Simulation summary

| Compound | Symmetry | Case | Functional | Volume [Å³ per atom] | experiment |
|---|---|---|---|---|---|
| TlP2IO8 | C2/m, No. 12 | - | r²SCAN | 16 | - |
| strontium scandium aluminum selenide Sr2ScAlSe5 | Cmc2_1, No. 36 | - | r2SCAN+rVV10 | 26 | - |
| yttrium scandium arsenide Y4ScAs5 | I4/m, No. 87 | - | r²SCAN | 24 | - |
| mullite-type GdMn2O5 | - | - | r²SCAN | 11 | volume = 11.14 Å³/atom (diffraction) |
| Ag2Au6Al intermetallic | Immm, No. 71 | - | PBEsol | 17 | - |
| HgTe | P3221 | - | optB88-vdW | 32 | HgTe (F-43m): volume = 33.85 Å³/atom (diffraction) |
| InTi5 intermetallic | P-6m2, No. 187 | 10 GPa | r²SCAN | 17 | - |
| Hf3SnO8 | P-1 | - | r²SCAN | 12 | - |
| Ca7NbSi2N9 | P2_1/m, No. 11 | - | r²SCAN | 14 | - |
| indium gallium aluminum arsenide In2GaAlAs4 | R3m, No. 160 | - | r²SCAN | 26 | - |
| MgPd9Te2 | P4/mmm | - | r²SCAN | 16 | - |
| magnesium zinc oxide MgZn3O4 | P-4m2, No. 115 | - | HSE06 | 12 | - |
| niobium molybdenum nitride NbMoN | P4/nmm, No. 129 | - | HSE12+SOC | 12 | - |
| HfPdAl2 intermetallic | P4/mmm, No. 123 | - | PBEsol | 16 | - |
| palladium chromium telluride PdCr3Te8 | R-3m, No. 166 | - | r2SCAN+rVV10 | 27 | - |
| hafnium titanium niobium carbide Hf2TiNbC4 | P2/m, No. 10 | - | r²SCAN | 12 | - |
| strontium calcium molybdenum nitride Sr2CaMoN4 | Pmn2_1, No. 31 | - | r²SCAN | 18 | - |
| strontium rhodium iridium boride Sr2Rh3Ir2B4 | Fmmm, No. 69 | - | r²SCAN | 14 | - |
| InGeTe2 | R-3m, No. 166 | - | r²SCAN | 28 | - |
| V12MoSn3 | Pmmm | - | r²SCAN | 15 | - |
| Hg3ZnS2Se2 | P3m1, No. 156 | - | LAK | 28 | - |
| ZrVNi intermetallic | Amm2, No. 38 | - | r²SCAN | 15 | - |
| SrCaMg4In2O2 | P4/mmm, No. 123 | 2/2 superlattice | PBEsol | 19 | - |
| strontium lithium antimonide SrLiSb | P6_3/mmc, No. 194 | - | MACE-MPA-0 (machine-learned potential) | 28 | SrLiSb (Pnma): volume = 27.29 Å³/atom (diffraction) |